{"formula": "perovskite terbium manganite", "xc": "PBE+D3", "remark": "the highest of several in any direction", "zone-centre longitudinal optic mode frequency [1/cm]": 666}
{"formula": "Ba3HfTiMnO9", "sg": "P3m1", "xc": "mTASK", "largest local spin magnetic moment μ_spin [Bohr magnetons]": 3.229}
{"formula": "KAlTe2", "sg": "P42/m", "case": "+1.5% biaxial strain in the (001) plane", "xc": "r²SCAN", "volume per atom [Å^3/atom]": 50}
{"formula": "C6H8AgN3O2", "sg": "P21", "case": "electrons", "xc": "HSE06 with spin–orbit coupling", "thermoelectric power at 900 K and a carrier density of 1e+18 cm⁻³ [uV/K]": -732, "thermoelectric power at 900 K and a carrier density of 1e+19 cm⁻³ [uV/K]": -534, "thermoelectric power at 900 K and a carrier density of 1e+20 cm⁻³ [uV/K]": -335, "thermoelectric power at 900 K and a carrier density of 1e+21 cm⁻³ [uV/K]": -135}
{"formula": "Ba2ZnSb2", "sg": "Ibam", "case": "O on Sb's site, in the growth that favours it most", "xc": "r2SCAN+rVV10 with HSE06 band edges", "remark": "further charges may be stable", "formation energy with the Fermi level at midgap [eV]": 2.07}
{"formula": "ordered CaMg0.5Zn0.5AsCl", "sg": "P3m1", "xc": "HSE06", "calculated E_g [eV]": 2.2}
{"formula": "molybdenum silicide (MoSi)", "sg": "Pm-3m", "xc": "HSEsol", "calculated E_g [eV]": 0.0}
{"formula": "Sc5ZrN6", "sg": "C2/m", "xc": "r²SCAN", "V_zz at the Zr nucleus [×10²¹ V/m²]": -0.21, "quadrupole asymmetry parameter for zirconium": 0.12, "magnitude of C_Q(Zr) [MHz]": 0.901, "highest zero-field quadrupole resonance frequency of the Zr nuclei [MHz]": 0.270}
{"formula": "zirconium titanium germanide (ZrTi5Ge3)", "sg": "Amm2", "xc": "OFR2", "density of electronic states g(E) within roughly 0.4 eV on either side of the Fermi level [states/eV per atom]": 0.724}
{"formula": "sodium thallium mercury chloride (NaTlHgCl4)", "sg": "P2_1/m", "xc": "r2SCAN+rVV10", "V_zz at the Na nucleus [×10²¹ V/m²]": -0.68, "quadrupole asymmetry parameter for sodium": 0.03, "magnitude of C_Q(Na) [MHz]": 1.71, "highest zero-field quadrupole resonance frequency of the Na nuclei [MHz]": 0.856, "V_zz at the Tl nucleus [×10²¹ V/m²]": -7.89, "quadrupole asymmetry parameter for thallium": 0.68}
{"formula": "AgTaS3", "sg": "Cmcm", "case": "at 300 K", "xc": "r²SCAN", "lattice contribution to the thermal conductivity [W/mK]": 4.4, "κ_L (isotopically pure) [W/mK]": 4.4, "phonon thermal conductivity for a grain size of 100 nm [W/mK]": 3.5, "phonon thermal diffusivity [mm²/s]": 2.2, "C_V/V [MJ/(m³ K)]": 2.00, "C_v-weighted anharmonic phonon linewidth as % of frequency": 6.3}
{"formula": "w-aluminum nitride", "case": "V_Al-O_N complex", "xc": "HSE06", "remark": "v_Al can rearrange into a lower defect", "binding energy of the complex (O_N^+ + V_Al^0 → (O_N–V_Al)^+, energy released on pairing) [eV]": 1.31, "binding energy of the complex (O_N^+ + V_Al^- → (O_N–V_Al)^0, energy released on pairing) [eV]": 2.15, "binding energy of the complex (O_N^+ + V_Al^2- → (O_N–V_Al)^-, energy released on pairing) [eV]": 2.60, "binding energy of the complex (O_N^+ + V_Al^3- → (O_N–V_Al)^2-, energy released on pairing) [eV]": 3.03}
{"formula": "CaSnCl4", "sg": "C2/m", "xc": "r2SCAN+rVV10 shifted to the HSE06 gap", "optical absorption edge at 1 μm⁻¹ (direct transitions only) [eV]": 3.98, "calculated absorption onset relative to the band gap [eV]": 0.16, "optical absorption edge at 10 μm⁻¹ (direct transitions only) [eV]": 4.56, "direct optical absorption coefficient α at λ = 589 nm [per μm]": 0.00, "ideal PCE at 0.5 μm absorber thickness (direct transitions only) [%]": 0.0}
{"formula": "ordered AgInSe0.5S0.5Te", "sg": "R3m", "case": "superlattice with 2/2 periodicity", "xc": "r²SCAN", "density of electronic states g(E) within roughly 0.4 eV on either side of the Fermi level [states/eV per atom]": 0.272}
{"formula": "strontium scandium hafnium oxide (Sr3Sc2HfO9)", "sg": "P-3m1", "xc": "MACE-MPA-0 (machine-learned potential)", "volume per atom [Å^3/atom]": 14}
{"formula": "gadolinium copper germanide (GdCuGe)", "sg": "P6_3/mmc", "xc": "r²SCAN", "V_zz at the Gd nucleus [×10²¹ V/m²]": -2.24, "quadrupole asymmetry parameter for gadolinium": 0.00, "magnitude of C_Q(Gd) [MHz]": 68.8, "highest zero-field quadrupole resonance frequency of the Gd nuclei [MHz]": 34.4, "V_zz at the Cu nucleus [×10²¹ V/m²]": 7.49, "quadrupole asymmetry parameter for copper": 0.00}
{"formula": "calcium zinc fluoride (CaZn2F6)", "sg": "P-31m", "case": "valence-band holes", "xc": "r2SCAN with spin–orbit coupling", "remark": "The holes are so heavy that they may hop rather than move in bands, which the calculation assumes", "thermoelectric power at 300 K and a carrier density of 1e+18 cm⁻³ [uV/K]": 779, "thermoelectric power at 300 K and a carrier density of 1e+19 cm⁻³ [uV/K]": 581, "thermoelectric power at 300 K and a carrier density of 1e+20 cm⁻³ [uV/K]": 383, "thermoelectric power at 300 K and a carrier density of 1e+21 cm⁻³ [uV/K]": 192}
{"formula": "Ba2CuGe2O7", "sg": "P-42_1m", "xc": "r²SCAN", "Neel temperature [K]": 6.3, "magnetic transition temperature from mean-field theory (MFT) [K]": 11, "Weiss temperature [K]": -11, "magnon band width [meV]": 5.5, "largest spin-wave velocity [km s⁻¹]": 3.5, "minimum spin-wave velocity [km s⁻¹]": 0.88, "experimental value": "Néel temperature 3.2 K"}
{"formula": "Ta-Mn compound TaMn2", "sg": "P6_3/mmc", "xc": "r²SCAN", "remark": "without LO-TO splitting", "highest optical phonon frequency at Γ [1/cm]": 371}
{"formula": "Ti-Pt-Al compound Ti2PtAl", "sg": "F-43m", "xc": "r²SCAN", "partial DOS of Ti 3d states at E_F per eV and Ti atom": 0.17, "partial DOS of Pt 5d states at E_F per eV and Pt atom": 0.12, "partial DOS of Al 3p states at E_F per eV and Al atom": 0.039}
{"formula": "Sb(0001)/GaSb(111)A interface", "xc": "r2SCAN+rVV10", "shortest distance across the interface [angstrom]": 2.75, "interface dipole potential step ΔV [eV]": 0.02}
{"formula": "sodium beryllium arsenide (NaBeAs)", "sg": "P4/nmm", "xc": "PBEsol", "bulk modulus [GPa]": 48}
{"formula": "NiSi0.5Ge0.5(010)/Si0.5Ge0.5(001) contact with Sc_Ni at the interface", "case": "1.62·10¹⁴ at./cm²", "xc": "r²SCAN", "remark": "another sort of site lies lower; a lone dopant may differ; an idealized interface; this method failed its lab check", "n-type SBH [eV]": 0.41, "SBH for holes [eV]": 0.19}
{"formula": "mercury tungsten nitride (HgWN2)", "sg": "P6_3/mmc", "case": "(10-15) facet", "xc": "r²SCAN", "remark": "perhaps lowered by a distortion", "γ_surf [J m-2]": 0.3}
{"formula": "strontium tin sulfide (SrSn3S4)", "sg": "Pm", "xc": "HSE06", "calculated E_g [eV]": 1.1}
{"formula": "C13H15NOS2", "sg": "P2_1", "xc": "r2SCAN+rVV10", "∂E_g/∂p [meV/GPa]": 7.0, "calculated hydrostatic deformation potential of the gap (dE_g/dlnV) [eV]": -0.07, "calculated dE_g^dir/d ln V [eV]": -0.10, "bulk modulus of elasticity [GPa]": 9.5}
{"formula": "cesium dysprosium zirconium sulfide (Cs3Dy3ZrS8)", "sg": "R-3m", "xc": "r2SCAN+rVV10 shifted to the HSE06 gap", "remark": "4f levels left out", "calculated absorption onset relative to the band gap [eV]": 0.38, "optical absorption edge at 10 μm⁻¹ (direct transitions only) [eV]": 3.47, "direct optical absorption coefficient α at λ = 589 nm [per μm]": 0.00, "ideal PCE at 0.5 μm absorber thickness (direct transitions only) [%]": 4.1}
{"formula": "cesium palladium thorium telluride (Cs2Pd2ThTe4)", "sg": "C2/m", "xc": "r2SCAN+rVV10", "average QTAIM atomic volume of Cs [Å³]": 38.5, "average QTAIM atomic volume of Pd [Å³]": 22.1, "average QTAIM atomic volume of Th [Å³]": 23.4, "average QTAIM atomic volume of Te [Å³]": 40.3}
{"formula": "largely disordered AuTl on amorphous HfO2 with 7 O/nm² between them", "xc": "r2SCAN with HSE06 band edges", "remark": "a learned potential made the glass; doubtful", "hole barrier height [eV]": 2.22}
{"formula": "Ni-Rh-Pd compound NiRhPd", "sg": "I4mm", "xc": "r2SCAN with spin–orbit coupling", "orbital moment μ_L of Ni for spins parallel to the c axis [Bohr magnetons]": 0.072, "orbital moment μ_L of Ni for spins parallel to the a axis [Bohr magnetons]": 0.061}
{"formula": "gadolinium scandium gold germanide (GdScAu2Ge2)", "sg": "P3m1", "xc": "r²SCAN", "enthalpy of formation [eV atom⁻¹]": -0.8}
{"formula": "X1-LSO", "case": "at T = 600 K", "xc": "r²SCAN", "κ_lat (a axis) [W/mK]": 1.8, "κ_lat (b axis) [W/mK]": 2.6, "κ_L,c [W/mK]": 2.1}